tetragonal MgZnSi$_2$P$_4$ (space group #82) was studied in r²SCAN, where its combined compliance S11 + S12 (0 K) equals 8.72 1/TPa, its elastic compliance S$_{13}$ at 0 K equals -4.86 1/TPa and its elastic compliance S$_{33}$ at 0 K equals 13.9 1/TPa.
Within r²SCAN, DyAlO3 (space group Pnma) is found to have a Bader volume averaged over Dy sites of 12.5 Å^3, a Bader volume averaged over Al sites of 3.1 Å^3 and a Bader volume averaged over O sites of 11.7 Å^3.
Within r²SCAN, a (1 1 0) slab of monoclinic ZnRuO$_4$ (space group #13) (top layer 2 O, then ZnRu) is found to have a local magnetic moment of the topmost Ru atoms of 0.37 Bohr magnetons.
Within r²SCAN with independent particles and HSE06's gap, at long wavelengths, monoclinic Li$_8$Ca$_5$MgSi$_4$N$_{12}$ (space group #10) (gap: HSE06, wavelength: 589, thickness: 500) is found to have a n(0) (IPA) of 2.07 and an independent-particle birefringence Δn in the long-wavelength limit of 0.050.
tetragonal KInBrCl (space group #99) was studied in r²SCAN+rVV10 shifted to the HSE06 gap, where its calculated onset energy in excess of the band gap E$_g$ equals 0.02 eV, its photon energy at which the direct absorption coefficient reaches 10 μm⁻¹ equals 2.85 eV, its optical absorption coefficient for vertical transitions at a wavelength of 589 nm equals 1.6 per μm and its ideal solar conversion efficiency of a 0.5 micron thick PV cell without phonon-assisted absorption equals 20.5 %.
Within r²SCAN + spin-orbit coupling, electrons in Hg2SnSiP4 (space group I-4) (remark: The undoped crystal's own electrons and holes change the coefficient by 10 μV/K or more up to 10¹⁸ per cm³ at 900 K, and the second set's often at heavier doping and lower temperature too. Those values hang on the gap, and on giving electrons and holes the same relaxation time. r2SCAN usually makes a gap too narrow. HSE06 gives these bands a gap of 1.17 eV) is found to have a Seebeck coefficient α for a doping density of 1e+18/cm³ at 300 K of -173 μV K⁻¹, a Seebeck coefficient α for a doping density of 1e+19/cm³ at 300 K of -56 μV K⁻¹ and a Seebeck coefficient α for a doping density of 1e+20/cm³ at 300 K of -51 μV K⁻¹.
A (1 0 $\bar{1}$) slab of monoclinic LiBa$_2$GaS$_4$ (space group #11) (top layer Li, then Ba, from the bulk band edges) was studied in HSE06, where its VBM depth below vacuum equals 4.61 eV.
A (0 0 1) slab of monoclinic Y$_2$MgVO$_6$ (space group #14) (top layer Y$_2$O$_2$, then 2 O, from the bulk band edges) was studied in HSE06, where its surface electron affinity equals 1.44 eV.
R-3 Pd20Te7(11-20) on P4/nmm ZrS(001) was studied in r²SCAN+rVV10, where its work of separation per unit area equals 1.12 J/m^2, its d$_{min}$ (film–substrate) equals 2.36 angstrom and its contact potential difference V$_{CPD}$ equals 1.41 eV.
orthorhombic Ba$_5$Zn$_6$ (space group #65) was studied in r²SCAN, where its bulk modulus equals 22 GPa.
Within r²SCAN, monoclinic La$_8$PdAu$_2$ (space group #12) is found to have a plasma energy ħω_p of 2.37 eV, an RMS Fermi velocity of 2.84 ×10⁵ m/s, a ρ$_{0λ}$ product of 26.5 ×10⁻¹⁶ Ω m², a smallest intraband plasma frequency of 2.09 eV, a largest intraband plasma frequency of 2.50 eV and a resistivity scaling figure of merit ρλ for the best axis of 24.5 ×10⁻¹⁶ Ω m².
Within r²SCAN + spin-orbit coupling, tetragonal BaPdF$_4$ (space group #140) (remark: The undoped crystal's own electrons and holes change the coefficient by 10 μV/K or more up to 10¹⁸ per cm³ at 900 K, and the second set's often at heavier doping and lower temperature too. Those values hang on the gap, and on giving electrons and holes the same relaxation time. r2SCAN usually makes a gap too narrow. HSE06 gives these bands a gap of 3.75 eV; The holes are so heavy that they may hop rather than move in bands, which the calculation assumes) is found to have an intrinsic S$_{aa}$(900 K) of -786 μV K⁻¹ and an intrinsic Seebeck coefficient along the c axis at 900 K of -1065 μV K⁻¹.
A (001) slab of NbRh (thickness t ≈ 11 Å) was studied in r²SCAN, where its calculated bandgap energy equals 0.00 eV.
orthorhombic RbEuZrF$_7$ (space group #63) was studied in r²SCAN, where its magnetic moment per atom equals 0.70 Bohr magnetons per atom.
Within HSE06, TiSi2O6 (space group Pbca) is found to have a calculated minimum direct band gap of 5.22 eV.
tetragonal zinc cyanamide (ZnCN$_2$) (space group #122) was studied in r²SCAN+rVV10, where its V/N equals 12.8 Å3/atom. As measured, ZnCN2 (I-42d) has a volume of 13.16 Å³/atom (293 K, diffraction).
A (2 1 1) slab of cubic LaPt$_4$Ge$_{12}$ (space group #204) (top layer Ge, then LaPt$_2$ and, on the other side, top layer Ge, then Ge and Ge) was studied in r²SCAN, where its mean specific surface energy equals 1.22 J/m^2 and its mean tensile surface stress averaged over in-plane directions equals 0.4 N/m.
antarcticite (CaCl$_2$·6H$_2$O) was studied in r²SCAN+rVV10, where its specific isochoric heat capacity c$_v$ at T = 298 K equals 1.33 J/(g K).
Within r²SCAN+D4, tetragonal Li$_2$AlBSe$_4$ (space group #82) is found to have a lowest Γ-point phonon frequency excluding acoustic modes (imaginary reported as negative) of 84.53 cm-1, an ε$_∞$ (isotropic average) of 5.128, a zero-frequency electronic refractive index (directional average) of 2.265 and a birefringence Δn (n$_e$ − n$_o$) of 0.048.
Within r²SCAN, orthorhombic BiHfZrO$_6$ (space group #35) is found to have a ΔE$_{hull}$ of 87 meV per atom, an atomization energy per atom of 6.28 eV atom⁻¹, a D$_{calc}$ of 7.84 g/cc and a heat of formation with spin-orbit effects included of -2.736 eV atom⁻¹.
CaYPd4Ge2 (space group P-6m2) was studied in r²SCAN, where its spectral width of the indefinite-permittivity range equals 0.00 eV and its mean ε2 over 800–2500 nm (interband only, no Drude term) equals 16.
Within PBEsol, triclinic YIn$_2$ScO$_6$ (space group #1) is found to have an E$_{form}$ of -2.60 eV atom⁻¹.
A F-for-S substitution in orthorhombic CuNbS$_3$ (space group #62) (4c site at fractional coordinates (0.42, 0.25, 0.67), growth optimized for forming this defect) was studied in r²SCAN with HSE06 band edges (remark: further charges may be stable), where its formation energy with the Fermi level at midgap equals 0.91 eV.
orthorhombic ZrSi(010) on tetragonal Na$_3$PaF$_8$(001) was studied in r²SCAN+rVV10, where its d$_{min}$ (film–substrate) equals 3.19 angstrom and its interface dipole barrier equals 0.90 eV.
monoclinic SrCaLaBiO$_6$ (space group #7) was studied in r²SCAN (remark: signs depend on the cell's orientation), where its piezoelectric polarisation per unit strain, e$_{31}$ equals -0.05 C m⁻², its piezoelectric polarisation per unit strain, e$_{32}$ equals -0.21 C m⁻², its piezoelectric polarisation per unit strain, e$_{33}$ equals -0.14 C m⁻² and its piezoelectric polarisation per unit strain, e$_{35}$ equals 0.17 C m⁻².
hexagonal Sr(0001) on fcc Rh(111) was studied in r²SCAN+rVV10, where its work of separation per unit area equals 2.91 J/m^2, its d$_{min}$ (film–substrate) equals 2.67 angstrom and its contact potential difference V$_{CPD}$ equals -2.26 eV.
monoclinic Sn(BF$_4$)F (space group #9) was studied in r²SCAN+rVV10, where its b-axis electron effective mass equals 0.99 m_0, its effective mass m$_n$* for electrons 5° away from the c axis equals 1.2 m_0 and its effective electron mass at 5° to the a* axis equals 13 m_0.
Within r²SCAN, Sm2Ru5Ga9 (space group I4/mmm) is found to have a V/N of 16.0 Å3/atom. Experimentally, it has a volume of 16.05 Å³/atom (293 K, diffraction).
Hf2Be17 (space group P63/mmc) was studied in r²SCAN, where its Bader volume averaged over Hf sites equals 14.1 Å^3 and its Bader volume averaged over Be sites equals 4.8 Å^3.
Within r²SCAN, tetragonal CaCuAu$_3$ (space group #107) is found to have an optical reflectivity R at 450 nm of 50 %, an optical reflectivity R at 550 nm of 55 %, an optical reflectivity R at 633 nm of 59 % and an optical reflectivity R at 650 nm of 58 %.
Within r²SCAN, a (2 0 $\bar{1}$) slab of monoclinic Cr$_2$VS$_4$ (space group #12) (top layer S, then Cr) is found to have a local magnetic moment of the topmost Cr atoms of 2.57 Bohr magnetons and a local magnetic moment of the topmost V atoms of 2.15 Bohr magnetons.
Within r²SCAN+rVV10, C11H11BrO2S (space group Cc) is found to have a nearest-neighbour C–H distance of 1.08 angstrom, a shortest C–C distance of 1.37 angstrom, a nearest-neighbour C–O distance of 1.37 angstrom, a nearest-neighbour O–S distance of 1.51 angstrom and a nearest-neighbour C–Br distance of 1.91 angstrom.